Calculations on hexagonal Ga4MgCa in #191 (keeping the SrMgGa4 lattice) with r2SCAN meta-GGA yield a mean nearest-neighbour distance of 2.804 Å and an average nearest-neighbor distance at the 14-coordinate Ca site of 3.371 Å.
With r²SCAN+rVV10, we obtain for Nb3SeIBr3Cl3 in P3m1 a ΔEf of -1.30 eV per atom.
Calculations on R-3c LaAlO3(01-12) on Pnma Cs2S(100) with r²SCAN+rVV10 yield a minimum interfacial distance of 2.69 Å.
Calculations on monoclinic ZrO2 in P21/c with DFT-LDA yield a bulk elastic modulus of 184 GPa. In the lab, it shows a bulk modulus of 187 GPa (single crystal, average of single-crystal elastic constants from Brillouin scattering).
With r²SCAN+rVV10, we obtain for rhombohedral GdLa4Se5 in #166 a Vzz(Gd) of 1.40 ×10²¹ V/m², an EFG asymmetry parameter η at the Gd site of 0.40, an abs(CQ) for Gd of 43.0 MHz and a max. NQR freq. (Gd) of 22.1 MHz.
With r2SCAN meta-GGA, we obtain for orthorhombic CoV5 in #65 a shear elastic modulus of 67 GPa.
Calculations on Fe2CoAlC in P4/mmm with r2SCAN meta-GGA (remark: doubtful) yield a bulk elastic modulus of 189 GPa.
Calculations on the (0001) surface of LiGaO2 in P-3m1 with r²SCAN+rVV10 yield a surface ionisation energy of 8.42 eV.
Calculations on S at the F position (S_F) in monoclinic CrAgTeF2 in #10 (site fraction 1/12) with PBEsol+DMFT yield a largest screened d-shell local moment in the paramagnetic phase of 3.544 μB and a maximum short-time (τ = 0) d-shell moment of 3.635 μB.
With r2SCAN meta-GGA, we obtain for Ca3Ga2Ge4O14 in C2 a Kurtz–Perry effective second-harmonic generation coefficient dKP of 0.92 pm/V, a maximum second-order NLO coefficient d for co-polarized fundamental and SH waves of 1.44 pm/V and a Miller's rule coefficient Δ of 0.074 pm/V.
With r²SCAN+rVV10, we obtain for tetragonal TaKFr2Po4 in #121 a volumetric mass density of 6.58 g/cm³ and a spin-orbit-corrected formation energy per atom of -0.614 eV per atom.
With GGA-PBEsol, we obtain for Sc3AlN4 in Pmmn (remark: without LO-TO splitting) a highest Γ-point phonon frequency of 711 1/cm.
Calculations on orthorhombic ordered Mg0.5Zn0.5O in #59 with r2SCAN meta-GGA yield a mean κ_lat (T = 300 K) of 13.39 W/(m·K) and an isotropic average of the lattice thermal conductivity tensor at 300 K in the absence of isotopic disorder of 13.61 W/(m·K).
With r2SCAN meta-GGA, we obtain for tetragonal Al2Pd9Mg in #123 a palladium 4d density of states at the Fermi energy per eV per palladium atom of 0.86 and an aluminum 3p density of states at the Fermi energy per eV per aluminum atom of 0.14.
With r²SCAN+rVV10, we obtain for hexagonal Rh2BiTe2 in #194 an average volume per atom of 22.9 Å^3/atom.
With r²SCAN+rVV10, we obtain for Fm-3m HfC(100) on I4/mcm Co2B(101) a work of separation (WoS) of 3.67 J m⁻², a minimum interfacial distance of 1.70 Å and a ΔΦ (film relative to the substrate) of -0.36 eV.
Calculations on hexagonal Pb5P3O12I in #176 with r2SCAN meta-GGA (remark: has imaginary modes) yield a high-frequency relative permittivity of 4.40, a refr. index of 2.10, a n_max − n_min of 0.031, a sub-gap reflectivity R of 0.126, an αel of 42.9 Å³ per formula unit and a highest infrared-active longitudinal optical mode frequency of 1087 1/cm.
With r²SCAN+rVV10, we obtain for monoclinic IrPdTe4 in #10 an interband part of Im ε(ω) at a photon energy of 0.5 eV of 37, an interband part of Im ε(ω) at a photon energy of 0.75 eV of 39, an interband part of Im ε(ω) at a photon energy of 1 eV of 38, an interband part of Im ε(ω) at a photon energy of 1.25 eV of 28, an interband part of Im ε(ω) at a photon energy of 1.5 eV of 25 and an interband part of Im ε(ω) at a photon energy of 2 eV of 24.
Calculations on the Rb2S3 (110) [Cmc21]/CaF2 (111) [Fm-3m] heterojunction with r²SCAN+rVV10 with HSE06 band edges yield a valence band discontinuity ΔEv (positive if higher in the film) of 5.29 eV and a conduction band discontinuity ΔEc (positive if higher in the film) of -1.81 eV.
With r2SCAN meta-GGA, we obtain for Pd13Te2 in P-1 an average Bader volume of Pd of 15.5 Å^3 and an average Bader volume of Te of 18.1 Å^3.
Calculations on rhombohedral LuOF in #166 (keeping the DyOF lattice) with MACE-MPA-0 (machine-learned potential) yield a bulk elastic modulus of 88 GPa.
Calculations on hexagonal Hg3Er in #194 with r2SCAN meta-GGA yield an average volume per atom of 22.8 Å^3/atom.
With r2SCAN meta-GGA, we obtain for C15 Pt2Ca (111) (terminated by a half-occupied layer of Pt, with Ca beneath) a surface energy of 1.40 J m⁻².
Calculations on trigonal Ga2Tl2Sb2O7 in #164 with r2SCAN meta-GGA yield an E_hull of 25 meV per atom, a cohesive energy (E_coh) of 4.20 eV per atom, a volumetric mass density of 6.15 g/cm³ and a spin-orbit-corrected formation energy per atom of -1.484 eV per atom.